Simulation summary

* TiNbCN [I41md]: PBEsol lattice constant a 4.334 Å, c-axis length 8.704 Å, D_calc 6.777 g/cm3, ⟨dNN⟩ 2.127 Å
* chalcopyrite ZnSiP2: LDA lattice constant a 5.305 Å, c-axis length 10.38 Å; vs experimental value: a = 5.4, c = 10.44 Å
* CsCl-type LaZn [No. 221]: r2SCAN lattice constant a 3.753 Å, D_calc 6.416 g/cm3, ⟨dNN⟩ 3.250 Å; vs experimental value: a = 3.76 Å (diffraction)
* Al1 Ga1 In1 N3 [No. 156], -0.8% biaxial strain in the (0001) plane: PBEsol lattice constant a 3.233 Å, c-axis length 8.093 Å, D_calc 5.747 g/cm3, ⟨dNN⟩ 1.938 Å, minimum distance from In to its nearest neighbors 2.074 Å, maximum first-shell bond length around indium 2.169 Å
* Ti2CN [P-3m1]: PBE lattice constant a 2.990 Å, c-axis length 5.140 Å, D_calc 5.080 g/cm3, ⟨dNN⟩ 2.147 Å, min. internuclear distance 2.141 Å
* D022 VAl3, at 12 GPa: r2SCAN lattice constant a 3.649 Å, c-axis length 8.026 Å, D_calc 4.099 g/cm3, ⟨dNN⟩ 2.580 Å, minimum distance from Al to its nearest neighbors 2.580 Å, maximum first-shell bond length around aluminum 2.712 Å; vs experimental value: VAl3 (D022, I4/mmm) at ambient pressure: a = 3.78, c = 8.321 Å
* Bi1 O3 Ru1 [No. 99]: rev-vdW-DF2 lattice constant a 4.067 Å, c-axis length 3.881 Å, D_calc 9.264 g/cm3, ⟨dNN⟩ 2.073 Å, minimum distance from Ru to its nearest neighbors 1.932 Å, maximum first-shell bond length around ruthenium 2.056 Å
* S4 Sn1 Zr1 [No. 156]: PBE+D3(BJ) lattice constant a 3.654 Å, c-axis length 11.61 Å
* In1 Li2 Mg1 [No. 225]: PBEsol lattice constant a 6.629 Å, D_calc 3.489 g/cm3, ⟨dNN⟩ 2.870 Å
* wurtzite AlN [No. 186]: PBEsol lattice constant a 3.114 Å, c-axis length 4.984 Å, D_calc 3.253 g/cm3, ⟨dNN⟩ 1.891 Å, avg. distance from Al to its 4 NNs 1.894 Å; vs experimental value: a = 3.112, c = 4.981 Å (wurtzite), density 3.26 g/cm³ (hexagonal, theoretical)
* wurtzite BP, at 4 GPa: PBEsol lattice constant a 3.155 Å, c-axis length 5.236 Å, D_calc 3.073 g/cm3, ⟨dNN⟩ 1.938 Å, minimum distance from P to its nearest neighbors 1.938 Å, maximum first-shell bond length around phosphorus 1.958 Å; vs experimental value: BP (zincblende, F-43m) at ambient pressure: density 2.91 g/cm³
* B1 NaH, at 6 GPa: PBEsol lattice constant a 4.516 Å, D_calc 1.731 g/cm3, ⟨dNN⟩ 2.258 Å, minimum distance from Na to its nearest neighbors 2.258 Å, maximum first-shell bond length around sodium 2.258 Å, volume change -16.32 %; vs experimental value: NaH (rock salt, Fm-3m) at ambient pressure: a = 4.89 Å; NaH (rock-salt, Fm-3m) at ambient pressure: density 1.36 g/cm³
* antifluorite Li2Se, -2% uniaxial strain along [111]: PBEsol lattice constant a 5.929 Å, D_calc 2.960 g/cm3, ⟨dNN⟩ 2.540 Å, minimum distance from Se to its nearest neighbors 2.540 Å, maximum first-shell bond length around selenium 2.577 Å, average lateral strain 0.384 %; vs experimental value: unstrained Li2Se (fluorite, Fm-3m): a = 6 Å (X-ray diffraction), density 2.83 g/cm³ (X-ray)
* hcp Mg [No. 194]: PBEsol (remark: doubtful: the k-mesh, or the interpolation on it, may be too coarse) lattice constant a 3.169 Å, c-axis length 5.171 Å; vs experimental value: a = 3.2, c = 5.2 Å (hcp, 298 K)
* RuCuAl2 [P4/mmm]: PBEsol lattice constant a 3.040 Å, c-axis length 5.649 Å, D_calc 6.953 g/cm3, ⟨dNN⟩ 2.561 Å
* D022 TaAl3, -2.4% biaxial strain in the (110) plane: PBEsol lattice constant a 3.799 Å, c-axis length 8.297 Å, D_calc 7.267 g/cm3, ⟨dNN⟩ 2.643 Å, minimum distance from Ta to its nearest neighbors 2.643 Å, maximum first-shell bond length around tantalum 2.813 Å; vs experimental value: unstrained TaAl3 (I4/mmm): density 7.02 g/cm³ (given as specific gravity); unstrained TaAl3 (D0_22 type, I4/mmm): a = 5.433 Å (larger face-centred cell)
* BaCoNiAs2 [I-4m2]: PBE lattice constant a 4.024 Å, c-axis length 12.49 Å, D_calc 6.650 g/cm3, ⟨dNN⟩ 2.571 Å, min. internuclear distance 2.361 Å
* ilmenite-type LiNbO3 [R-3], Mo substituting for Nb, 1 in 8: PBEsol lattice constant a 5.186 Å, c-axis length 14.16 Å, mean dopant–neighbour distance over the 6 closest atoms 1.982 Å, atomic volume change ΔΩ/Ω0 -0.444 %
* rock-salt CaS: PBEsol lattice constant a 5.632 Å, D_calc 2.683 g/cm3, ⟨dNN⟩ 2.816 Å; vs experimental value: a = 5.7 Å (rock salt), density 2.602 g/cm³ (oldhamite, at STP)
* Al2 N1 P1 [No. 156]: PBEsol lattice constant a 3.459 Å, c-axis length 5.768 Å
* AlB2-type MgB2, +1.6% uniaxial strain along [0001]: PBEsol lattice constant a 3.062 Å, c-axis length 3.547 Å, D_calc 2.648 g/cm3, ⟨dNN⟩ 2.013 Å, minimum distance from Mg to its nearest neighbors 2.504 Å, maximum first-shell bond length around magnesium 2.504 Å; vs experimental value: unstrained MgB2 (P6/mmm): a = 3.083, c = 3.52 Å (polycrystal, from 98% crystalline boron), density 2.57 g/cm³
* antifluorite Li2Te, +1.2% uniaxial strain along [111]: PBEsol lattice constant a 6.464 Å, D_calc 3.480 g/cm3, ⟨dNN⟩ 2.794 Å, minimum distance from Te to its nearest neighbors 2.794 Å, maximum first-shell bond length around tellurium 2.816 Å, average lateral strain -0.220 %; vs experimental value: unstrained Li2Te (cF12, Fm-3m): a = 6.51 Å; unstrained Li2Te (fluorite, Fm-3m): density 3.39 g/cm³ (X-ray)
* Nb [No. 229]: PBEsol lattice constant a 3.274 Å, D_calc 8.791 g/cm3, ⟨dNN⟩ 2.836 Å, avg. distance from Nb to its 8 NNs 2.836 Å; vs experimental value: a = 3.3 Å (293 K, X-ray diffraction), density 8.57 g/cm³ (at STP)
* Cl3 H1 Rb4 [No. 123], F-on-Cl substitution (F_Cl) (site 1 of 2), 1 in 12: PBEsol lattice constant a 4.534 Å, c-axis length 12.70 Å, mean dopant–neighbour distance over the 6 closest atoms 3.007 Å, atomic volume change ΔΩ/Ω0 -2.792 %
* Pt1 Sb1 Y1 [No. 216], at 0.5 GPa: PBEsol lattice constant a 6.519 Å, D_calc 9.727 g/cm3, ⟨dNN⟩ 2.823 Å, minimum distance from Y to its nearest neighbors 2.823 Å, maximum first-shell bond length around yttrium 2.823 Å, volume change -0.435 %; vs experimental value: Pt1 Sb1 Y1 (MgAgAs type, F-43m) at ambient pressure: a = 6.538 Å
* shandite-type Ni3Sn2S2, +2.4% uniaxial strain along [0001]: PBEsol lattice constant a 5.382 Å, c-axis length 13.34 Å, D_calc 7.109 g/cm3, ⟨dNN⟩ 2.324 Å, minimum distance from Sn to its nearest neighbors 2.691 Å, maximum first-shell bond length around tin 2.928 Å; vs experimental value: unstrained Ni3Sn2S2 (R-3m): a = 5.465, c = 13.196 Å (powder X-ray diffraction); unstrained Ni3Sn2S2 (rhombohedral, R-3m): density 6.97 g/cm³ (calculated from X-ray cell)
* BeZnSeTe [P3m1], +0.75% biaxial strain in the (0001) plane: PBEsol lattice constant a 3.996 Å, c-axis length 6.505 Å, D_calc 5.188 g/cm3, ⟨dNN⟩ 2.339 Å, minimum distance from Be to its nearest neighbors 2.226 Å, maximum first-shell bond length around beryllium 2.448 Å
* YTaO4 [P-4m2], at 4 GPa: PBEsol lattice constant a 3.538 Å, c-axis length 5.282 Å, D_calc 8.386 g/cm3, ⟨dNN⟩ 2.095 Å; vs experimental value: YTaO4 (phase not stated) at ambient pressure: density 7.5 g/cm³ (Nb-activated phosphor)
* B2 CuZn, at 8 GPa: PBEsol lattice constant a 2.860 Å, D_calc 9.152 g/cm3, ⟨dNN⟩ 2.477 Å, minimum distance from Zn to its nearest neighbors 2.477 Å, maximum first-shell bond length around zinc 2.477 Å, volume change -5.019 %; vs experimental value: CuZn (CsCl type, Pm-3m) at ambient pressure: a = 2.945 Å; CuZn (zhanghengite, Pm-3m) at ambient pressure: density 8.32 g/cm³ (calculated from X-ray cell)
* MgCdZnS3 [P3m1]: PBEsol lattice constant a 3.959 Å, c-axis length 9.784 Å, D_calc 3.731 g/cm3, ⟨dNN⟩ 2.398 Å
* cubic BN, at 6 GPa: PBEsol lattice constant a 3.589 Å, D_calc 3.565 g/cm3, ⟨dNN⟩ 1.554 Å, minimum distance from N to its nearest neighbors 1.554 Å, maximum first-shell bond length around nitrogen 1.554 Å, volume change -1.501 %; vs experimental value: BN (cubic, F-43m) at ambient pressure: a = 3.6 Å, density 3.5 g/cm³ (298 K)
* As3 Rb1 Zn4 [No. 123], -0.75% biaxial strain in the (001) plane: PBE lattice constant a 4.184 Å, c-axis length 10.54 Å, D_calc 5.143 g/cm3, ⟨dNN⟩ 2.683 Å, minimum distance from Zn to its nearest neighbors 2.517 Å, maximum first-shell bond length around zinc 2.666 Å; vs experimental value: unstrained As3 Rb1 Zn4 (P4/mmm): a = 4.171, c = 10.355 Å (200 K, diffraction)